DFT results

| Crystal | Space group | Theory | Result | experimental value |
|---|---|---|---|---|
| CaAu2Si2 (calcium gold silicide) | I4/mmm, no. 139 | PBEsol + spin-orbit coupling | electrical resistivity along the a axis at 300 K 17 uOhm cm; c-axis resistivity at 300 K 12 uOhm cm | - |
| BaPdSb2 (barium palladium antimonide) | Cmcm, no. 63 | r²SCAN | electrical resistivity along the a axis at 300 K 31 uOhm cm; electrical resistivity along the b axis at 300 K 100 uOhm cm; c-axis resistivity at 300 K 24 uOhm cm | - |
| Sr-Zn-Bi compound SrZnBi2 | I4/mmm, no. 139 | PBEsol + spin-orbit coupling | electrical resistivity along the a axis at 300 K 100 uOhm cm; c-axis resistivity at 300 K 360 uOhm cm | - |
| LuNi2B2C | I4/mmm | r²SCAN | electrical resistivity along the a axis at 300 K 41 uOhm cm; c-axis resistivity at 300 K 43 uOhm cm | resistivity = 46.8 μΩ cm (single crystal, in the basal plane, 295 K, in-plane resistivity), resistivity = 36 μΩ cm (single crystal, 300 K, dc transport) |
| GdScGe | I4/mmm | GGA-PBEsol | electrical resistivity along the a axis at 300 K 56 uOhm cm; c-axis resistivity at 300 K 240 uOhm cm | - |
| MoSi2-type Zr2Pd | I4/mmm, no. 139 | r²SCAN | electrical resistivity along the a axis at 300 K 20 uOhm cm; c-axis resistivity at 300 K 23 uOhm cm | - |
| Ta-Nb-Sn compound TaNb2Sn | P42/mmc, no. 131 | r²SCAN | electrical resistivity along the a axis at 300 K 130 uOhm cm; c-axis resistivity at 300 K 120 uOhm cm | - |
| hcp Zn | P63/mmc, no. 194 | r²SCAN | electrical resistivity along the a axis at 300 K 6.1 uOhm cm; c-axis resistivity at 300 K 6.8 uOhm cm | resistivity = 5.9 μΩ cm (hexagonal, single crystal, in the basal plane, 298 K), resistivity = 6.06 μΩ cm (hcp, single crystal, along c, 293 K) |
| Ba-In compound BaIn | Cmcm, no. 63 | r²SCAN | electrical resistivity along the a axis at 300 K 80 uOhm cm; electrical resistivity along the b axis at 300 K 69 uOhm cm; c-axis resistivity at 300 K 56 uOhm cm | - |
| Zr4GaC2 | Cmcm | r²SCAN | electrical resistivity along the a axis at 300 K 24 uOhm cm; electrical resistivity along the b axis at 300 K 44 uOhm cm; c-axis resistivity at 300 K 66 uOhm cm | - |